DFT results

monoclinic Bi₄Pd₅ (C2/m)
functional: r2SCAN
bare conduction-electron plasma energy Ep: 4.51 eV
minimum Drude plasma frequency over polarization directions: 3.84 eV
lowest plasmon energy ħω_pl: 10.69 eV
localised surface plasmon Q factor (−ε1/ε2) for 633 nm light: 0.28
solar absorptance αs (opaque): 34 %
light transmittance τv of a 10 nm layer: 19 %

cubic ZnMgYLa (F4̄3m)
functional: r2SCAN
real part ε1 of the complex permittivity for 633 nm light: -2.3
dielectric loss factor ε″ at 633 nm wavelength: 20

chlorine interstitial defect at the junction of C49-TiSi₂(021) with silicon (110), at a coverage of 0.6 × 10¹⁴ atoms cm⁻²
functional: r2SCAN
remark: another sort of site lies lower; the contact is strongly strained; an idealized interface; this method failed its lab check
segregation energy from bulk Si: -3.72 eV
segregation energy from bulk C49-TiSi₂: -5.92 eV

monoclinic CdCeK₂O₄ (P2/m)
functional: r2SCAN
hole effective mass along the b axis: 1.4 m_e
mh at 7° to the (100) plane normal: 3.0 m_e
valence-band hole effective mass at an angle of 7° to c: 9.5 m_e

L10 InMg
functional: r2SCAN+rVV10
plasma frequency along the a axis: 9.69 eV
b-axis plasma frequency: 9.69 eV
plasma frequency for light polarized along c: 9.13 eV
maximum plasma frequency over all directions: 9.69 eV

cubic AlAs (110) with a cubic SrN₂O₆ (110) overlayer, fit 2
functional: r2SCAN+rVV10 with HSE06 band edges
band offset VBM(SrN₂O₆) − VBM(AlAs): -4.67 eV
band offset CBM(SrN₂O₆) − CBM(AlAs): -0.869 eV

tetragonal BeZn₃S₄ (I4̄2m)
functional: r2SCAN
CBM effective mass: 0.25 m_e

monoclinic FeLiNaI₅ (C2/c)
functional: r2SCAN+U+rVV10
theoretical electronic band gap: 1.04 eV

hexagonal yttrium orthoferrite (P6₃/mmc)
functional: GW (G0W0 from r2SCAN)
theoretical electronic band gap: 2.35 eV
experiment: YFeO3 (Pnma): band gap 2.58 eV (indirect, n-type)

tetragonal MoSc₂O₆ (P4₂/mnm)
functional: r2SCAN
mean Bader charge on scandium atoms: 2.14 e
mean Bader charge on molybdenum atoms: 2.93 e
mean Bader charge on oxygen atoms: -1.20 e

AlSiP3 (Pnma), O on P's site, site 4c at 0.11 0.25 0.09, in the growth that favours it most
functional: r2SCAN with HSE06 band edges
defect formation energy ΔHD,q (q = +1, EF = EV): 1.71 eV
defect formation energy ΔHD,q (q = 0, EF = EV): 2.56 eV
defect formation energy ΔHD,q (q = -1, EF = EV): 3.63 eV

monoclinic gallium(III) sulfide (Cm), evaluated at temperature T = 300 K
functional: r2SCAN+rVV10
median velocity of phonons carrying heat along the worst-conducting direction: 1.5 km/s
median τph (heat carriers, lowest-κ direction): 50 ps

trigonal ordered Cs₁.₅K₀.₅NaBi (P3m1)
functional: r2SCAN+rVV10
EFG tensor eigenvalue Vzz for K: -0.105 ×10²¹ V/m²
EFG asymmetry parameter η at the K site: 0.00
modulus of the potassium nuclear quadrupole coupling e²Qq/h: 0.153 MHz
highest-frequency K NQR line: 0.077 MHz

monoclinic RhBa₃C₄ (C2/m)
functional: r2SCAN
width of the hyperbolic frequency range: 0.02 eV
average interband contribution to Im(ε) in the 800–2500 nm range: 3.3

orthorhombic InGaN₂ (010) [wurtzite (10-10)] with a 4H SiC (112̄0) overlayer
functional: r2SCAN+rVV10 with HSE06 band edges
band offset VBM(SiC) − VBM(InGaN₂): -0.08 eV
band offset CBM(SiC) − CBM(InGaN₂): 1.47 eV

orthorhombic RhMn₄La₂B₄ (Fmmm)
functional: MACE-MPA-0 (machine-learned potential)
E_form: -0.33 eV atom⁻¹

monoclinic Mo₆ZrCs₈O₂₄ (C2/m)
functional: r2SCAN
atomic volume: 20.6 Å³/atom
experiment: volume 20.17 Å³/atom (diffraction)

hexagonal In₅Pd₁₂Ce₆ (P6₃/mcm)
functional: r2SCAN
avg. Bader vol. (Ce): 20.3 Å³
avg. Bader vol. (Pd): 21.4 Å³
avg. Bader vol. (In): 20.0 Å³

orthorhombic Zn₅Au₃Sr₂ (Ibam)
functional: r2SCAN
bare conduction-electron plasma energy Ep: 4.60 eV
minimum Drude plasma frequency over polarization directions: 4.13 eV
lowest plasmon energy ħω_pl: 10.30 eV
localised surface plasmon Q factor (−ε1/ε2) for 633 nm light: 0.96
solar absorptance αs (opaque): 26 %
light transmittance τv of a 10 nm layer: 29 %

PaSc (P-6m2)
functional: r2SCAN+rVV10
theoretical electronic band gap: 0.00 eV

trigonal CuLuSeS (P3m1)
functional: r2SCAN
distance to the convex hull: 8 meV/atom
atomization energy per atom: 4.88 eV atom⁻¹
ρ: 6.92 g/cm³

monoclinic lithium zinc germanate (Pc)
functional: r2SCAN
EFG tensor eigenvalue Vzz for Zn: -1.53 ×10²¹ V/m²
EFG asymmetry parameter η at the Zn site: 0.04
modulus of the zinc nuclear quadrupole coupling e²Qq/h: 4.53 MHz
highest-frequency Zn NQR line: 1.36 MHz
EFG tensor eigenvalue Vzz for Ge: -0.76 ×10²¹ V/m²
EFG asymmetry parameter η at the Ge site: 0.47

monoclinic C₁₄H₈I₂N₄ (P2₁/c)
functional: r2SCAN+rVV10
electron effective mass me* along the a direction: 2.0 m_e
electron effective mass along the b axis: 23 m_e

tetragonal sodium tetrasulfide (I4̄2d), point defect Br(S), 16e (0.03, 0.25, 0.3)
functional: r2SCAN with HSE06 band edges
zero-phonon line (ZPL) for electron capture at q = 0: 1.40 eV
structural relaxation energy after a defect of charge 0 captures an electron: 0.46 eV
average phonon energy for electron capture in charge state 0: 41 meV
HR factor S, lower limit (e⁻ capture, charge state 0): 11.2
classical NMP barrier (e⁻ capture, initial charge state 0): 0.47 eV
PL peak position for radiative electron capture by the 0 charge state: 0.94 eV

AlGaAs₂ (001)/NbB₂ interface
functional: r2SCAN
interface energy: 1.43 J/m^2

C38-type manganese aluminum germanide, evaluated at temperature T = 600 K
functional: r2SCAN
cubic force at classical thermal amplitudes (% of harmonic): 23
percentage contribution of four-phonon processes to the scattering of heat-carrying phonons: 9
Wigner coherence term as a percentage of total κL: 4

monoclinic bismuth telluride (Cm)
functional: SevenNet-0+D3(BJ) (machine-learned potential)
polycrystalline shear modulus in the Voigt-Reuss-Hill approximation: 9.85 GPa
Young's modulus (Voigt–Reuss–Hill average): 27.07 GPa
C11: 49.72 GPa
C12: 29.25 GPa
C13: 27.87 GPa
C33: 52.35 GPa
experiment: Bi2Te3 (R-3m): shear modulus 18 GPa (polycrystal, 300 K, resonant ultrasound), Young's modulus 47 GPa (polycrystal, 300 K, resonant ultrasound)

O (P42/mnm)
functional: rVV10
wavenumber of the lowest-lying optical phonon at the Brillouin zone centre (negative if imaginary): -30.82 cm^-1

CaCuZn6 (P4/mmm)
functional: r2SCAN
width of the hyperbolic frequency range: 0.00 eV
average interband contribution to Im(ε) in the 800–2500 nm range: 51

orthorhombic Ni₈Ge₂Si (Immm)
functional: r2SCAN
Im ε_inter at ħω = 3 eV: 9.0
Im ε_inter at ħω = 5 eV: 8.2

monoclinic Ba₂AgB₂O₆ (C2/m)
functional: r2SCAN
bulk modulus K: 68 GPa

inverse perovskite AlSc₃C, p-type carriers
functional: HSE06 + SOC
Seebeck coefficient at 600 K and a carrier concentration of 1e+18 cm⁻³: -34 uV/K
Seebeck coefficient at 600 K and a carrier concentration of 1e+19 cm⁻³: -33 uV/K
Seebeck coefficient at 600 K and a carrier concentration of 1e+20 cm⁻³: -21 uV/K
Seebeck coefficient at 600 K and a carrier concentration of 1e+21 cm⁻³: 63 uV/K